Calculated properties

## tetragonal HgBi$_2$CaO$_4$ in P4/mmm
r2SCAN+rVV10 results
density: 8.29 g/cm³
energy above competing phases: 54 meV/atom
cohesive energy: 4.06 eV/atom

## hcp Re in P6$_3$/mmc
SevenNet-l3i5 (machine-learned potential) results
lowest optical phonon at the zone centre (negative if imaginary): 79.71 cm⁻¹

## AlB2-type ScB2 in P6/mmm
DFT (r2SCAN) results
volume: 10.1 Å³ per atom
expt.: volume 10.08 Å³/atom (diffraction)

## tetragonal SnSi$_5$ in I$\bar{4}$m2, under biaxial strain of +3% in the (001) plane, other dimensions fixed
DFT (PBEsol) results
remark: doubtful: the gap is so narrow that the bands may be inverted
hole mass (harmonic mean over directions): 0.169 m_e

## hexagonal CdBaOTe in P6$_3$mc
HSEsol results
net moment: 0.00 μB per atom

## cubic Be$_2$Mn in Fd$\bar{3}$m
DFT (r2SCAN) results
volume: 9.3 Å³ per atom

## GaAlSb2 in R3m
PET-OMAD-S (machine-learned potential) results
remark: without LO-TO splitting
top optical phonon: 315 cm⁻¹

## TlZrTeSe in P3m1, (10-11) surface
r2SCAN+rVV10 results
surface energy: 0.34 J/m²

## perovskite MoCaO$_3$
DFT (r2SCAN) results
largest atomic moment: 0.86 μB
magnetisation: 0.00 T
size of the spin polarisation at Fermi level: 0.0 %
lead of parallel spins over the best other order: -90 meV per magnetic atom

## orthorhombic Ba$_2$RaAsAt$_3$ in Pmmm
hybrid DFT (HSE06) results
calculated band gap: 1.70 eV

## monoclinic SiI$_3$F$_5$ in Cm
r2SCAN+D4 results
calculated least direct gap: 1.59 eV

## LuYO3 in Cm, compare: mixture
DFT (PBE) results
volume in PBE: 13.60 Å³ per atom
formation energy in PBE: -3.503 eV per atom